DFT results

crystal	space group	system	theory	remark	result	expt.
AlB3N4	P-43m	+3.38% shear strain between [110] and [001]	PBEsol on HSE06 bands + SOC	-	electron mobility at 300 K (mean over directions) 730.3 cm²/(V s); hole mobility at 300 K (mean over directions) 231.1 cm²/(V s)	-
ZrNF	R-3m	-	vdW-DF3-opt2	-	density 5.84 g/cm³; energy above competing phases 34 meV/atom	-
RbAuTe	Pmma	-	DFT-HSE06	-	computed band gap 1.95 eV	-
NbMoO2F4	I4/m	-	r2SCAN+U	-	largest atomic moment 1.63 μB; magnetisation 0.00 T; lead of parallel spins over the best other order -29 meV per magnetic atom	-
PaU2Se3S3	P-62m	-	DFT-r2SCAN	-	largest atomic moment 2.29 μB; magnetisation 0.29 T; size of the spin polarisation at Fermi level 100 %; lead of parallel spins over the best other order 12 meV per magnetic atom	-
cubic double perovskite Sr2CrTaO6	-	-	DFT-r2SCAN	-	magnetisation 0.00 T	-
Ba3MgS4	I-43m	-	DFT-r2SCAN	-	computed least direct gap 2.80 eV	-
Pb2SeI2	R-3m	-	r2SCAN+rVV10	-	density-of-states mass of the electrons 0.34 mₑ; electron mass in the lightest direction 0.24 mₑ; electron mass in the heaviest direction 0.883 mₑ; electrons' distance to the next band at their edge 1.05 eV; density-of-states mass of the holes 0.422 mₑ; hole mass in the lightest direction 0.367 mₑ	-
TaMo	P4/nmm	on the lattice of WMo	DFT-PBEsol	-	mean distance to the nearest neighbour 2.700 Å; mean distance from the Ta site to its 8 nearest neighbours 2.743 Å	-
Ga2Si4O11	P1	-	DFT-r2SCAN	-	energy above competing phases 41 meV/atom	-
β-SrCN2	-	-0.8% biaxial strain in the (0001) plane	PET-OMAD-S (machine-learned potential)	-	volume 16.7 Å³ per atom	unstrained SrCN2 (R-3m): volume 17.12 Å³/atom (293 K, diffraction)
ScZrGaN	P6_3mc	-	DFT-r2SCAN	-	net moment 0.00 μB per atom	-
Ruddlesden-Popper Ba2SnO4	I4/mmm	+0.8% uniaxial strain along [001]	DFT-PBEsol	-	energy relative to the unstrained cell 0.449 meV/atom; uniaxial stress, positive in tension 1.251 GPa	-
AuCuSn2	C2/m	-1% uniaxial strain along [001]	DFT-PBE	-	longest distance from Au to its first shell of neighbours 2.871 Å; mean transverse strain 0.266 %	-
IrCuAl2	Cmme	-	DFT-r2SCAN	-	net moment 0.00 μB per atom	-
Cs2LiYF6	Fm-3m	-	DFT-r2SCAN	-	electronic permittivity by r2SCAN 2.34	-
Ba4CdSn6	P-6m2	-	DFT-PBE	-	energy of formation -0.57 eV per atom	-
TiNi6Si	Fm-3m	-	DFT-r2SCAN	-	density 8.17 g/cm³; energy above competing phases 48 meV/atom; cohesive energy 5.06 eV/atom; states at Fermi level 0.25 per eV per atom	-
Mg4PdPt3	P4/mmm	-	DFT-r2SCAN	-	energy of formation -0.87 eV per atom	-
hexagonal Na3Sb	P6_3/mmc	-	DFT-PBE	-	hole mass (harmonic mean over directions) 0.173 m_e	-
ReCl4	P2_12_12	transition: Néel	r2SCAN+rVV10 fit to orders	-	Curie-Weiss temperature by the fit to orders -312 K	ReCl4 (phase not stated): Curie-Weiss temperature -25 K (fit over 90-300 K, magnetic susceptibility)
LaAlSi	P-6m2	-	DFT-PBEsol	-	volume 22.3 Å³ per atom	-
LiBO2	I-42d	-	DFT-r2SCAN	-	density 2.90 g/cm³; energy above competing phases -25 meV/atom; cohesive energy 5.92 eV/atom	LiBO2 (phase not stated): density 2.18 g/cm³ (298 K, monoclinic)
Gd2In	P63/mmc	-	DFT-r2SCAN	-	density 8.23 g/cm³; energy above competing phases -22 meV/atom; cohesive energy 3.96 eV/atom; states at Fermi level 0.85 per eV per atom	-
Sr2CaTeO6	P21/c	-	an optimally tuned hybrid (PBE-based)	-	tuned share of exact exchange at short range 26.7 %; spread of the Wannier function that it's tuned on 1.44 Å²	-
InAl2PAs2	P3m1	-2.25% uniaxial strain along [1-100]	DFT-PBEsol	without LO-TO splitting	top optical phonon 416 cm⁻¹	-
K2SbAs2	C2/m	-	DFT-PBE	-	energy of formation -0.32 eV per atom	-
SnPtS4	P2/m	2D form, 1 layer	SevenNet-0+D3(BJ) (machine-learned potential)	-	cleavage energy 0.50 J/m²	-
Mg2RhH6	Fm-3m	-	anisotropic Eliashberg theory in PBEsol	-	superconducting temperature by anisotropic Eliashberg theory 70.4 K	-
TaTiMo2	Fm-3m	-	DFT-PBEsol	-	volume 15.8 Å³ per atom	-
NaBiO3	Cmcm	-	DFT-r2SCAN	-	density 7.04 g/cm³; energy above competing phases 45 meV/atom; cohesive energy 3.61 eV/atom	NaBiO3 (R-3): density 6.5 g/cm³ (given as relative density)
CsScH4	P4/mmm	-	DFT-HSE06	-	computed band gap 2.73 eV	-